DFT results

formula & space group & case & measured & method & result \\
\hline
L10 PtZn & P4/mmm & - & - & PET-OMAD-S (machine-learned potential) & lowest optical phonon frequency at Γ (imaginary shown as negative) 157.2 1/cm; average linear CTE at room temperature 12.27 10⁻⁶/K; Grüneisen coefficient at a temperature of 300 K 2.406; Cp at room temperature 49.18 J/(mol K); S(298.15 K) 75.64 J/(mol K) \\
NiCu2Zn & P4/mmm & - & - & GGA-PBEsol & lowest optical phonon frequency at Γ (imaginary shown as negative) 168.4 1/cm; average linear CTE at room temperature 13.53 10⁻⁶/K; Grüneisen coefficient at a temperature of 300 K 2.000; Cp at room temperature 96.56 J/(mol K); S(298.15 K) 122.92 J/(mol K) \\
NaBiS₂ (sodium bismuth sulfide) & #166 & - & - & GGA-PBEsol & lowest optical phonon frequency at Γ (imaginary shown as negative) 92.33 1/cm; average linear CTE at room temperature 20.60 10⁻⁶/K; linear thermal expansion coefficient perpendicular to the c axis at room temperature 17.90 10⁻⁶/K; CTE ∥ c at room temperature 25.99 10⁻⁶/K; Grüneisen coefficient at a temperature of 300 K 1.584; Cp at room temperature 97.80 J/(mol K) \\
tetra-auricupride (AuCu) & - & at p = 9 GPa & AuCu (phase not stated) at ambient pressure: standard entropy = 19.1 cal/(mol K) (298.15 K); Cu0.5Au0.5 (alloy, Fm-3m) at ambient pressure: heat capacity = 24.66 J/(mol K) (298.15 K, isothermal calorimetry); AuCu (ordered, face-centred tetragonal, P4/mmm) at ambient pressure: linear thermal expansion coefficient = 13.3 10⁻⁶/K (293 K) & GGA-PBEsol & lowest optical phonon frequency at Γ (imaginary shown as negative) 171.9 1/cm; average linear CTE at room temperature 10.51 10⁻⁶/K; Grüneisen coefficient at a temperature of 300 K 2.325; Cp at room temperature 49.22 J/(mol K); S(298.15 K) 75.10 J/(mol K) \\
TiSi2C3 & I-4m2 & - & - & PET-OMAD-S (machine-learned potential) & lowest optical phonon frequency at Γ (imaginary shown as negative) 205.4 1/cm; average linear CTE at room temperature 2.384 10⁻⁶/K; Grüneisen coefficient at a temperature of 300 K 0.599; Cp at room temperature 93.24 J/(mol K); S(298.15 K) 69.42 J/(mol K) \\
NaFeAs (sodium iron arsenide) & #129 & - & - & PET-OMAD-S (machine-learned potential) & lowest optical phonon frequency at Γ (imaginary shown as negative) 132.1 1/cm; average linear CTE at room temperature 16.18 10⁻⁶/K; Grüneisen coefficient at a temperature of 300 K 1.004; Cp at room temperature 70.02 J/(mol K); S(298.15 K) 88.38 J/(mol K) \\
osarsite (OsAsS) & - & - & - & PET-OMAD-S (machine-learned potential) & lowest optical phonon frequency at Γ (imaginary shown as negative) 122.9 1/cm; average linear CTE at room temperature 5.729 10⁻⁶/K; Grüneisen coefficient at a temperature of 300 K 1.284; Cp at room temperature 66.27 J/(mol K); S(298.15 K) 73.62 J/(mol K) \\
fluorite-type SrCl₂ & - & - & linear thermal expansion coefficient = 24.2 10⁻⁶/K (300 K, smoothed values, cast specimen, fused quartz push-rod dilatometry), heat capacity = 79.08 J/(mol K) (298.15 K), standard entropy = 117.2 J/(mol K) (298 K) & PET-OMAD-S (machine-learned potential) & lowest optical phonon frequency at Γ (imaginary shown as negative) 138.8 1/cm; average linear CTE at room temperature 23.85 10⁻⁶/K; Grüneisen coefficient at a temperature of 300 K 1.820; Cp at room temperature 74.94 J/(mol K); S(298.15 K) 115.68 J/(mol K) \\
antifluorite Mg2Sn & Fm-3m & at 1 GPa & Mg2Sn (Fm-3m) at ambient pressure: linear thermal expansion coefficient = 16 10⁻⁶/K (300 K), Grüneisen parameter = 1.27 (high-temperature value, thermal expansion), heat capacity = 72.5 J/(mol K) (300 K), standard entropy = 101.5 J/(mol K) (298 K) & GGA-PBEsol & lowest optical phonon frequency at Γ (imaginary shown as negative) 198.2 1/cm; average linear CTE at room temperature 14.71 10⁻⁶/K; Grüneisen coefficient at a temperature of 300 K 1.359; Cp at room temperature 71.91 J/(mol K); S(298.15 K) 100.98 J/(mol K) \\
ruarsite (RuAsS) & #14 & - & - & GGA-PBEsol & lowest optical phonon frequency at Γ (imaginary shown as negative) 138.3 1/cm; average linear CTE at room temperature 5.935 10⁻⁶/K; Grüneisen coefficient at a temperature of 300 K 1.366; Cp at room temperature 65.40 J/(mol K); S(298.15 K) 67.38 J/(mol K) \\
intermetallic LiPt & #187 & - & - & GGA-PBEsol & lowest optical phonon frequency at Γ (imaginary shown as negative) 200.3 1/cm; average linear CTE at room temperature 12.03 10⁻⁶/K; linear thermal expansion coefficient perpendicular to the c axis at room temperature 7.637 10⁻⁶/K; CTE ∥ c at room temperature 20.83 10⁻⁶/K; Grüneisen coefficient at a temperature of 300 K 1.598; Cp at room temperature 44.74 J/(mol K) \\
AlB2-type TiB2 & P6/mmm & - & linear thermal expansion coefficient = 8.1 10⁻⁶/K (AlB2 type), linear thermal expansion coefficient = 6.6 10⁻⁶/K (hexagonal, in the basal plane, 298 to 1273 K), linear thermal expansion coefficient = 8.65 10⁻⁶/K (polycrystal, along c, 298 to 1023 K, high-temperature X-ray diffraction), heat capacity = 10.58 cal/(mol K) (298 K) & GGA-PBEsol & lowest optical phonon frequency at Γ (imaginary shown as negative) 525.8 1/cm; average linear CTE at room temperature 4.655 10⁻⁶/K; linear thermal expansion coefficient perpendicular to the c axis at room temperature 3.509 10⁻⁶/K; CTE ∥ c at room temperature 6.945 10⁻⁶/K; Grüneisen coefficient at a temperature of 300 K 1.281; Cp at room temperature 43.71 J/(mol K) \\
SrWS₄ (strontium tungsten sulfide) & #88 & - & - & GGA-PBEsol & lowest optical phonon frequency at Γ (imaginary shown as negative) 18.86 1/cm; average linear CTE at room temperature 14.94 10⁻⁶/K; Grüneisen coefficient at a temperature of 300 K 1.139; Cp at room temperature 137.76 J/(mol K); S(298.15 K) 216.84 J/(mol K) \\
LaNi2B2C & I4/mmm & - & - & PET-OMAD-S (machine-learned potential) & lowest optical phonon frequency at Γ (imaginary shown as negative) 105.0 1/cm; average linear CTE at room temperature 13.01 10⁻⁶/K; Grüneisen coefficient at a temperature of 300 K 2.214; Cp at room temperature 120.66 J/(mol K); S(298.15 K) 137.76 J/(mol K) \\
cubic Laves phase CaNi₂ & - & - & - & GGA-PBEsol & lowest optical phonon frequency at Γ (imaginary shown as negative) 154.3 1/cm; average linear CTE at room temperature 13.48 10⁻⁶/K; Grüneisen coefficient at a temperature of 300 K 1.553; Cp at room temperature 73.32 J/(mol K); S(298.15 K) 94.17 J/(mol K) \\
delta-Al₃Ni₂ & - & - & - & PET-OMAD-S (machine-learned potential) & lowest optical phonon frequency at Γ (imaginary shown as negative) 199.7 1/cm; average linear CTE at room temperature 11.05 10⁻⁶/K; linear thermal expansion coefficient perpendicular to the c axis at room temperature 11.90 10⁻⁶/K; CTE ∥ c at room temperature 9.368 10⁻⁶/K; Grüneisen coefficient at a temperature of 300 K 1.616; Cp at room temperature 111.55 J/(mol K) \\
BaCu₂Se₂ (barium copper selenide) & #139 & - & BaCu2Se2 (Pnma): Grüneisen parameter = 2.03 (295 K, heat capacity with expansion and bulk modulus from synchrotron XRD) & GGA-PBEsol & lowest optical phonon frequency at Γ (imaginary shown as negative) 52.77 1/cm; average linear CTE at room temperature 23.32 10⁻⁶/K; linear thermal expansion coefficient perpendicular to the c axis at room temperature 28.37 10⁻⁶/K; CTE ∥ c at room temperature 13.21 10⁻⁶/K; Grüneisen coefficient at a temperature of 300 K 2.357; Cp at room temperature 127.30 J/(mol K) \\
defect chalcopyrite HgAl₂Se₄ & #82 & - & - & GGA-PBEsol & lowest optical phonon frequency at Γ (imaginary shown as negative) 50.05 1/cm; average linear CTE at room temperature 8.813 10⁻⁶/K; Grüneisen coefficient at a temperature of 300 K 0.640; Cp at room temperature 161.84 J/(mol K); S(298.15 K) 255.15 J/(mol K) \\
Zr₂CN & #123 & - & - & PET-OMAD-S (machine-learned potential) & lowest optical phonon frequency at Γ (imaginary shown as negative) 209.3 1/cm; average linear CTE at room temperature 6.153 10⁻⁶/K; linear thermal expansion coefficient perpendicular to the c axis at room temperature 6.206 10⁻⁶/K; CTE ∥ c at room temperature 6.049 10⁻⁶/K; Grüneisen coefficient at a temperature of 300 K 1.642; Cp at room temperature 77.12 J/(mol K) \\
anti-CdCl2-type Cs₂O & #166 & at p = 3 GPa & Cs2O (R-3m) at ambient pressure: heat capacity = 76 J/(mol K) (298 K) & PET-OMAD-S (machine-learned potential) & lowest optical phonon frequency at Γ (imaginary shown as negative) 70.41 1/cm; average linear CTE at room temperature 28.18 10⁻⁶/K; linear thermal expansion coefficient perpendicular to the c axis at room temperature 77.63 10⁻⁶/K; CTE ∥ c at room temperature -70.71 10⁻⁶/K; Grüneisen coefficient at a temperature of 300 K 1.572; Cp at room temperature 74.64 J/(mol K) \\
IrCu2Al3 & P4/mmm & - & - & GGA-PBEsol & lowest optical phonon frequency at Γ (imaginary shown as negative) 101.0 1/cm; average linear CTE at room temperature 13.41 10⁻⁶/K; Grüneisen coefficient at a temperature of 300 K 2.215; Cp at room temperature 141.24 J/(mol K); S(298.15 K) 178.14 J/(mol K) \\
calcite-type InBO₃ & - & - & - & PET-OMAD-S (machine-learned potential) & lowest optical phonon frequency at Γ (imaginary shown as negative) 154.8 1/cm; average linear CTE at room temperature 4.450 10⁻⁶/K; Grüneisen coefficient at a temperature of 300 K 0.804; Cp at room temperature 81.45 J/(mol K); S(298.15 K) 79.80 J/(mol K) \\
CdZn₂Se₃ (cadmium zinc selenide) & #119 & - & - & PET-OMAD-S (machine-learned potential) & lowest optical phonon frequency at Γ (imaginary shown as negative) 48.31 1/cm; average linear CTE at room temperature 7.551 10⁻⁶/K; Grüneisen coefficient at a temperature of 300 K 0.799; Cp at room temperature 143.76 J/(mol K); S(298.15 K) 232.62 J/(mol K) \\
TaWN (tantalum tungsten nitride) & #129 & - & - & PET-OMAD-S (machine-learned potential) & lowest optical phonon frequency at Γ (imaginary shown as negative) 108.3 1/cm; average linear CTE at room temperature 4.563 10⁻⁶/K; Grüneisen coefficient at a temperature of 300 K 1.567; Cp at room temperature 62.49 J/(mol K); S(298.15 K) 72.84 J/(mol K) \\